DFT results

Mg<sub>2</sub>CdAs<sub>2</sub> in Cm / r²SCAN+rVV10 / density 4.77 g/cm³ / energy above competing phases 43 meV/atom / cohesive energy 2.74 eV/atom
BiScBr<sub>6</sub> in R-3 / r²SCAN+rVV10 / hole mass in the heaviest direction 3.16 mₑ / holes' distance to the next band at their edge 0.12 eV / electrons' least distance to the next band, among the states near their edge 0.30 eV / holes' least distance to the next band, among the states near their edge 0.02 eV / mean mass of the heavier carrier 2.33 mₑ / ratio of the heavier carrier's mean mass to the lighter one's 3.12
Ga2TeSe in P-3m1, sheet, 3 layers / PBE0@PBE / calculated band gap 2.01 eV [experiment: GaTe0.5Se0.5 (alloy, monoclinic, C2/m): band gap = 1.8 eV (nanostructure, photoluminescence)]
HfNbB<sub>4</sub> in Pmmm / DFT (PBE) / density of states within about 0.4 eV of the Fermi level 0.252 states/eV per atom / energy of mixing from HfB2 and NbB2 in the P6/mmm structure 2.43 meV/atom
Sr<sub>5</sub>Sb<sub>2</sub>O<sub>2</sub> in Pbam / r²SCAN+rVV10 / formation energy -2.08 eV per atom
calcium borohydride in I-42d / HSE06 hybrid DFT / net magnetic moment 0.00 μB per atom
SrAg<sub>2</sub>GeSe<sub>4</sub> in I222 / r²SCAN+rVV10, averaged at 300 K / mean hole mass 0.36 mₑ
KBaCl3 in P3m1 / DD-RSH-CAM with spin-orbit coupling / calculated band gap 8.63 eV